Calculated properties

At the HSE06 with spin-orbit coupling level, Cs2Te2O5 in Amm2 shows a bandgap calculated using HSE06 with SOC of 2.97 eV, a HSE06 spin splitting at the valence band maximum of 15 meV, a Rashba spin-orbit coupling parameter at the top of the valence band in HSE06 of 0.24 eV Å, a HSE06 VB-edge uniaxial spin fraction of 51 %, an overall single-axis fraction of the VBM spin texture (HSE06) of 50 % and a HSE06 spin-splitting energy ΔE at the CBM of 24 meV. According to HSE06 with spin-orbit coupling, chalcopyrite AgInTe2 has a bandgap calculated using HSE06 with SOC of 0.78 eV, an energy separation between the VBM and the split-off band in HSE06 of 0.790 eV, a HSE06 spin splitting at the valence band maximum of 3 meV, a Rashba spin-orbit coupling parameter at the top of the valence band in HSE06 of 0.22 eV Å, a HSE06 VB-edge uniaxial spin fraction of 50 % and an overall single-axis fraction of the VBM spin texture (HSE06) of 50 %. In the lab, it shows a band gap of 1.03 eV. At the HSE06 with spin-orbit coupling level, SrCaSn in Pnma shows a bandgap calculated using HSE06 with SOC of 0.64 eV, a HSE06 spin splitting at the valence band maximum of 0.000 meV, a Rashba spin-orbit coupling parameter at the top of the valence band in HSE06 of 0.00 eV Å, a HSE06 spin-splitting energy ΔE at the CBM of 0.000 meV, an αR (CBM, HSE06) of 0.00 eV Å and a valence-band-edge valley splitting calculated with HSE06 of 0.000 meV. At the HSE06 with spin-orbit coupling level, the rubidium zinc telluride Rb2Zn3Te4 in Ibam shows a bandgap calculated using HSE06 with SOC of 2.38 eV, a HSE06 spin splitting at the valence band maximum of 0.000 meV, a Rashba spin-orbit coupling parameter at the top of the valence band in HSE06 of 0.00 eV Å, a HSE06 spin-splitting energy ΔE at the CBM of 0.000 meV, an αR (CBM, HSE06) of 0.00 eV Å and a valence-band-edge valley splitting calculated with HSE06 of 0.000 meV. At the HSE06 with spin-orbit coupling level, the gold gallium phosphide AuGaP4 in C2221 shows a bandgap calculated using HSE06 with SOC of 0.67 eV, a HSE06 spin splitting at the valence band maximum of 14 meV, a Rashba spin-orbit coupling parameter at the top of the valence band in HSE06 of 0.34 eV Å, a HSE06 VB-edge uniaxial spin fraction of 99 %, an overall single-axis fraction of the VBM spin texture (HSE06) of 93 % and a HSE06 spin-splitting energy ΔE at the CBM of 40 meV. At the HSE06 with spin-orbit coupling level, F12P2Se3Tl2 in P1 shows a bandgap calculated using HSE06 with SOC of 2.38 eV, a HSE06 spin splitting at the valence band maximum of 247 meV, a HSE06 VB-edge uniaxial spin fraction of 100 %, a HSE06 spin-splitting energy ΔE at the CBM of 11 meV and an αR (CBM, HSE06) of 0.37 eV Å. At the HSE06 with spin-orbit coupling level, F4IK in I4/mcm shows a bandgap calculated using HSE06 with SOC of 4.53 eV, a HSE06 spin splitting at the valence band maximum of 0.000 meV, a Rashba spin-orbit coupling parameter at the top of the valence band in HSE06 of 0.00 eV Å, a HSE06 spin-splitting energy ΔE at the CBM of 0.000 meV, an αR (CBM, HSE06) of 0.00 eV Å and a valence-band-edge valley splitting calculated with HSE06 of 0.000 meV.